Computed values

C2Cl5N [#156]
functional: r²SCAN+D4
magnetic moment: 0.00 μB per atom

BaY2PdO5 [P4/mbm]
functional: PBE
magnetic moment: 0.00 μB per atom

Y3Fe2S8 [R-3m]
functional: r²SCAN
remark: the magnetic order is undecided
magnetic moment: 0.69 μB per atom

H2NiO3Sr3 [#127]
functional: r²SCAN
magnetic moment: 0.00 μB per atom

Ni3Fe [Pmmn]
functional: PW91
magnetic moment: 1.16 μB per atom
measured: Ni3Fe (Pm-3m): saturation moment per atom 1.183 μB (magnetic induction)

CoCuNi5 [#8]
functional: r²SCAN
magnetic moment: 0.77 μB per atom

Ba2KNb3O10 [#38]
functional: r²SCAN
magnetic moment: 0.00 μB per atom

O6PoRb2U [#225]
functional: r²SCAN
magnetic moment: 0.00 μB per atom

H5KNaRh [#38]
functional: r²SCAN
magnetic moment: 0.00 μB per atom

LiOCN [R3m]
functional: r²SCAN+rVV10
magnetic moment: 0.00 μB per atom

Br6Cs2Ge [#225]
functional: HSE06
magnetic moment: 0.00 μB per atom

Al2BCaRu2 [#123]
functional: r²SCAN
magnetic moment: 0.00 μB per atom